First-principles data

Compound; Space group; System; Method; Result; experiment
AgAu2F12; P-1; -; HSE; calculated band gap 2.4 eV; -
anti-Th3P4-type Pr₄Bi₃; -; (100) slab, a half layer of Pr termination above 2 Bi; r²SCAN+rVV10; work function 3.4 eV; -
ZnSnP₁₄; Pnma; carbon replacing phosphorus, Wyckoff 8d, x = 0.02, y = 0.58, z = 0.85; r²SCAN with HSE06 band edges; "zero phonon line (electron capture at charge 0) 1.44 eV; relaxation energy (electron capture at charge 0) 0.26 eV; mean phonon energy (electron capture at charge 0) 48 meV; lower bound on the Huang Rhys factor (electron capture at charge 0) 5.4; classical barrier to nonradiative capture (electron capture at charge 0) 1.35 eV; emission peak if radiative (electron capture at charge 0) 1.18 eV"; -
AsP; R3m; -; HSE; calculated band gap 0.0 eV; P0.5As0.5 (alloy, Cmce): band gap = 0.26 eV (absorption edge from polarised infrared reflection)